Computed values

[r2SCAN meta-GGA] La2NH [R-3m]: degree of current spin polarization (negative when minority-spin dominated) = 0.0 %
[r2SCAN meta-GGA] LuOCl [R-3m]: magnetic moment per atom = 0.00 μB per atom
[DFT (PBEsol)] Ta3WMo2 [Amm2]: N(E) within ~0.2 eV of EF = 0.660 states/eV per atom
[HSE06 hybrid DFT] Ir2MoO6 [P312]: calculated energy band gap = 1.38 eV
[DFT (PBEsol)] IrO2 [P4_2/mnm], wavelength: 633, thickness: 200: minimum ħω_p over polarizations = 3.27 eV, reflectance (633 nm) = 20 %, −ε1/ε2 at 633 nm = 0.00, perceptual lightness L* = 48, CIE a* = 11, b* color value (+ yellow, − blue) = -13
[DFT (PBEsol)] Ca2Pd3Cd [R-3m]: bulk resistivity at room temperature = 10.2 uOhm cm
[DD-r2SCANH with spin-orbit coupling] NaIrPbH6 [F-43m]: calculated energy band gap = 3.42 eV
[r2SCAN meta-GGA] FeGa4N5 [C2]: mass density = 5.91 g/cm3, decomposition energy ΔEd (compound minus competing phases) = 34 meV/atom, cohesive energy (E_coh) = 4.51 eV/atom
[HSE06 hybrid DFT] Sr3Co(CN)3 [P6_3/m]: calculated energy band gap = 1.69 eV
[r2SCAN+U] Ni2InSbO6 [R3]: magnetic moment per atom = 0.00 μB per atom
[r2SCAN meta-GGA] NaCu2 [P6/mmm]: average volume per atom = 18.1 Å³/atom
[r2SCAN meta-GGA] HfPt2ZnSb2 [I-42d]: mass density = 11.68 g/cm3, cohesive energy (E_coh) = 4.79 eV/atom, density of states at the Fermi level = 0.035 per eV per atom
[MACE-MPA-0 (machine-learned potential)] L12 AuCu3 [Pm-3m], (111) surface, 6.4 Å film: E_surf = 0.98 J m-2
[r2SCAN+U] RbBiFe2O5 [P4/mmm]: magnetic moment per atom = 0.00 μB per atom
[optB88-vdW] LaAgAl2 [P4/nmm]: formation enthalpy = -0.23 eV/atom
[PBE+D3] hcp Ag [P63/mmc]: in-plane ρλ product = 8.081 10⁻¹⁶ Ω m², out-of-plane (c-axis) ρλ product = 8.807 10⁻¹⁶ Ω m²
[r2SCAN+rVV10] NaHgSn [P63/mmc]: mass density = 7.72 g/cm3, decomposition energy ΔEd (compound minus competing phases) = 67 meV/atom, cohesive energy (E_coh) = 1.97 eV/atom, density of states at the Fermi level = 0.27 per eV per atom
[DFT (PBEsol)] MgZn2Se3 [I-4m2]: direction-averaged hole mass mh (harmonic mean) = 0.301 m₀, Hill-averaged shear modulus GH = 22.62 GPa, Hill-averaged Young's modulus = 60.12 GPa, stiffness matrix element C11 = 96.67 GPa, stiffness matrix element C12 = 29.05 GPa
[vdW-DF3-opt2] AgHg2AuO4 [P-1]: formation enthalpy = -0.31 eV/atom
[r2SCAN meta-GGA] ZrNbMoC2 [R3m]: lowest zone-center optical phonon frequency (negative if imaginary) = 125.8 cm^-1
[r2SCAN+rVV10] LiTl3Bi [I4mm]: average volume per atom = 26.6 Å³/atom
[DFT (PBEsol)] YAg2Sn [Fm-3m]: formation enthalpy = -0.42 eV/atom
[PET-OMAD-S+D3(BJ) (machine-learned potential)] ordered In0.5Ga0.5S, nanosheet, bilayer, parallel stacking, S over Ga: interlayer binding energy of the bilayer = 0.438 J m-2
[DFT (PBE)] Mn3WO6 [R3]: average volume per atom = 11.5 Å³/atom [experiment: Mn3WO6 (R-3): volume 11.96 Å³/atom (diffraction)]